DFT results

With DFT (r2SCAN), we obtain for La2Fe2S5 (space group Cmc21) a volume of 20.7 A^3/atom. When it is measured, the volume is 20.85 Å³/atom (diffraction). With r2SCAN+rVV10, we obtain for ScSiBi4 (space group P-1, triclinic) a volume of 28.6 A^3/atom. Calculations on the yttrium cadmium indium telluride Y7CdIn8Te16 (space group R-3m, rhombohedral) with HSEsol yield a volume of 32.0 A^3/atom. Calculations on the yttrium indium sulfide Y3InS6 (space group Cmc2_1, orthorhombic) with DFT (r2SCAN) yield a volume of 23.7 A^3/atom. Calculations on the rubidium potassium indium chloride Rb3K2InCl6 (space group C2/m, monoclinic) with r2SCAN+rVV10 yield a volume of 32.9 A^3/atom. Calculations on TiTa3 intermetallic (space group Fm-3m, cubic) with DFT (r2SCAN) yield a volume of 17.9 A^3/atom. With DFT-PBEsol, we obtain for Mg3La3Pt2Li intermetallic (space group P-62m, hexagonal) a volume of 23.6 A^3/atom. With PET-OMat-S (machine-learned potential), we obtain for CaIn2Bi intermetallic (space group C2/m, monoclinic) a volume of 29.0 A^3/atom. With r2SCAN+D3(BJ), we obtain for HfNb6C2N5 (space group Imm2, orthorhombic) a volume of 10.9 A^3/atom. With EAM (force field), we obtain for Ta2MoFe intermetallic (space group P4/mmm, tetragonal) a volume of 15.4 A^3/atom. With DFT (r2SCAN), we obtain for SrGeIrO5 (space group C2/c, monoclinic) a volume of 12.8 A^3/atom. With DFT (r2SCAN), we obtain for CaZnGaAl2 intermetallic (space group I4mm, tetragonal) a volume of 19.2 A^3/atom. With DFT (r2SCAN), we obtain for Si4CN4 (space group Pna2_1, orthorhombic) (no spin) a volume of 10.6 A^3/atom. With DFT (r2SCAN), we obtain for the lanthanum technetium oxide La2Tc2O9 (space group P-1, triclinic) a volume of 13.4 A^3/atom. Calculations on PtNiAl2 (space group Fm-3m) with DFT-PBEsol yield a volume of 13.1 A^3/atom. With DFT (r2SCAN), we obtain for TaNbRu4Ir2 intermetallic (space group I4/mmm, tetragonal) a volume of 14.6 A^3/atom. Calculations on Lu(OH)Se (space group P2_1/m, monoclinic) with DFT (r2SCAN) yield a volume of 15.8 A^3/atom. Calculations on RuNi intermetallic (space group P4/nmm, tetragonal) with DFT (r2SCAN) yield a volume of 12.1 A^3/atom. Calculations on CaZnGe (space group P63/mmc) with hybrid DFT (HSE06) yield a volume of 22.0 A^3/atom. With r2SCAN+rVV10, we obtain for ZrTiV3Ni intermetallic (space group R3m, rhombohedral) a volume of 14.9 A^3/atom. Calculations on ordered Ba0.25Sr0.75O (space group Cmmm, orthorhombic) with DFT (r2SCAN) yield a volume of 18.2 A^3/atom. Calculations on In2GaSn3 intermetallic (space group C2/m, monoclinic) with DFT (r2SCAN) yield a volume of 26.6 A^3/atom. With PET-OMAD-S (machine-learned potential), we obtain for Ga2InPAs2 (space group P3m1, trigonal) (+3% biaxial strain in the (0001) plane) a volume of 24.7 A^3/atom. With r2SCAN+rVV10, we obtain for Rb2BaMgBi2 intermetallic (space group Pmc2_1, orthorhombic) a volume of 39.0 A^3/atom.